- KSi2O4(OH) (potassium hydrogen disilicate) (space group C2/m, No. 12): r2SCAN meta-GGA elastic stiffness constant C46 9.0 GPa
- In0.125Al0.5625Ga0.3125N–GaN heterointerface on In0.1875Ga0.8125N(0001): HSE06+SOC (remark: this method failed a lab check: barrier for holes) valence-band offset (In0.125Al0.5625Ga0.3125N minus GaN) -0.271 eV
- LiTl(BF4)2 (space group R-3, No. 148): r2SCAN meta-GGA distance to the convex hull 0.0 meV atom⁻¹, atomisation energy per atom 4.93 eV atom⁻¹, ρ_calc 4.19 g/cm3, SOC-corrected formation energy -2.987 eV atom⁻¹
- Ti2SSeTe2 (space group P3m1), -3.6% biaxial strain in the (0001) plane: rVV10 (remark: without LO-TO splitting) ω_max(Γ) 356 1/cm
- Mg3Ag4Ga2 (space group C2/m): r2SCAN meta-GGA interband ε2 at 3 eV 8.9, interband ε2 at 5 eV 2.4
- Ta3Te2 (space group I4/mmm, No. 139): first-order quasi-harmonic phonons in HSE06+D3 (with r2SCAN's k-mesh correction) Reuss bulk modulus BR at 300 K (HSE06) 85.6 GPa, vibrationally corrected HSE06 volume V at T = 300 K 20.70 A^3/atom, HSE06 share of the thermal expansion from γ > 0 modes offset by γ < 0 modes at 300 K 0.00 %
- ordered Ba1.5Sr0.5Ge (space group Ibam, No. 72), p-type transport: HSE06+SOC thermoelectric power at 900 K and a carrier density of 1e+18 cm⁻³ -31 uV/K, thermoelectric power at 900 K and a carrier density of 1e+19 cm⁻³ 112 uV/K, thermoelectric power at 900 K and a carrier density of 1e+20 cm⁻³ 216 uV/K, thermoelectric power at 900 K and a carrier density of 1e+21 cm⁻³ 67 uV/K
- ordered Ga0.75Al0.25P0.25Sb0.75 (space group Amm2, No. 38): HSE06 hybrid DFT formation enthalpy -0.3 eV atom⁻¹
- NiAs-type MgSe (space group P63/mmc): a hybrid's calculation of manganese's light (HSE06 ΔSCF on r2SCAN+U's structure, scaled to measurement) emission energy Eem of Mn²⁺ 1.88 eV
- Li2CaGeO4 (lithium calcium germanate) (space group I-42m, No. 121), temperature: 600 K: r2SCAN meta-GGA frequency ω at which the normalized cumulative κL of 100 nm grains reaches 50% 113 1/cm, frequency ω at which the normalized cumulative κL of 100 nm grains reaches 90% 367 1/cm
- Bi3SbTe6 (space group P2_1/m, No. 11), Va_Te defect, lattice site 2e (0.75, 0.25, 0.22), growth environment where the defect forms most readily: r2SCAN+rVV10 with HSE06 band edges (remark: further charges may be stable) defect formation energy E^f for a mid-gap Fermi level 0.73 eV
- YPd3Bi3 (space group Pmm2, No. 25): r2SCAN+rVV10 V/N 23 A^3/atom
- ZrW2(100)/Bi2Ru2O7(100) interface: r2SCAN+rVV10 ideal work of separation (W_sep) 5.44 J/m^2, minimum atom–atom distance between film and substrate 1.94 Å
- hexagonal zirconium monoxide (space group P-62m, No. 189): r2SCAN meta-GGA percentage lattice strain Δa/a at 1% volume dilatation 0.37, % change in c per 1% change in cell volume 0.27
- AgNiF4 (space group Cmmm, No. 65): r2SCAN+U formation enthalpy -1.8 eV atom⁻¹
- BaGaH5 (space group P2_1, No. 4): r2SCAN meta-GGA Ga quadrupolar coupling constant CQ (absolute value) 16.9 MHz, highest NQR transition frequency for Ga 8.44 MHz
- GaBPSb (space group P3m1, No. 156), neutral Ga_i defect, 36-atom supercell, elemental reference states: r2SCAN+rVV10 formation energy E_f 3.9 eV
- AgAlSe2(103)/AgGaSe2(103) interface, lattice match 4: r2SCAN+rVV10 ideal work of adhesion 1.35 J/m^2, d_min across the interface 2.38 Å, interface dipole 0.58 eV
- GaCrO3 (space group C2/c, No. 15): r2SCAN+U average atomic basin volume of gallium from Bader analysis 8.5 Å3, average atomic basin volume of chromium from Bader analysis 7.7 Å3, average atomic basin volume of oxygen from Bader analysis 12.2 Å3
- ordered Zr0.5Ti0.5CuSn2 (space group P4mm, No. 99): r2SCAN meta-GGA C_abs/V of a small sphere in water (400–700 nm) 11 μm²/μm³, C_abs/V of a small sphere in water (700–1350 nm) 4.4 μm²/μm³
- PdPt2Sb2 (space group R-3m): r2SCAN meta-GGA net spin moment 0.0 μ_B/atom
- Ba4Ge3S9Cl2 (space group P6_3, No. 173): r2SCAN+rVV10 theoretical change in the smallest direct energy gap per unit volumetric strain 0.33 eV, K 28.9 GPa
- Rb2MnCrS4 (space group Fddd, No. 70): r2SCAN+rVV10 splitting between the top valence band and the next same-spin band 0.00 eV
- ordered Mg0.4Zn0.6S (space group I-4m2, No. 119), same cell size and shape as Mg2Zn3Se5: r2SCAN meta-GGA lowest zone-center optical phonon frequency (negative if imaginary) 59.15 1/cm, ⟨ε∞⟩ 4.726, isotropically averaged refractive index n(λ → ∞) 2.174, extraordinary minus ordinary refractive index -0.033
- Tl2FeBr2F2 (space group C2/m, No. 12): r2SCAN+U+rVV10 in-plane electron effective mass 0.49 mₑ, electron DOS mass mde 0.55 mₑ, conduction-band effective DOS at 300 K 1e+19 cm⁻³, energy offset of the next same-spin conduction band 0.11 eV, mh 13 mₑ, hole eff. mass (in-plane) 8.6 mₑ
- RhPt3Zn4 (space group P4/mmm, No. 123): DFT (PBEsol) (remark: without LO-TO splitting) ω_max(Γ) 236 1/cm
- YPd6Ga4 (space group P-6m2, No. 187): r2SCAN meta-GGA plasma frequency 4.12 eV, root mean square (RMS) electron velocity on the Fermi surface 4.58 ×10⁵ m/s, resistivity–mean free path product (ρλ) 14.8 ×10⁻¹⁶ Ω m², lowest Drude plasma frequency 3.96 eV, maximum plasma energy ħω_p 4.42 eV, best-axis ρλ 13.4 ×10⁻¹⁶ Ω m²
- ordered Cd0.5Zn0.5O (space group Pna2_1, No. 33), (010) surface, 10.3 Å thick film: r2SCAN+D3(BJ)-ATM theoretical minimum direct band gap 1.021 eV
- Li2TlInTe4 (space group I-4, No. 82): r2SCAN+rVV10 average net Bader charge per Li atom 0.87 e, average net Bader charge per Tl atom 0.49 e, average net Bader charge per In atom 0.85 e, average net Bader charge per Te atom -0.77 e
- Cs2Tl2CaCl6 (space group C2/m): r2SCAN+rVV10 theoretical electronic band gap 4.2 eV
- V2AlC(0001)/Y2C(0001) interface: r2SCAN+rVV10 ideal work of separation (W_sep) 3.09 J/m^2, minimum atom–atom distance between film and substrate 2.97 Å, work function of V2AlC minus that of Y2C 0.91 eV
- Ag(111) on TaN(11−20) (ε-TaN structure): r2SCAN+rVV10 separation work 1.26 J/m^2, adhesion energy Wad (capped at twice the metal's surface energy) 1.26 J/m^2, equilibrium wetting angle θeq 89 °, separation between the metal and substrate slabs 2.23 Å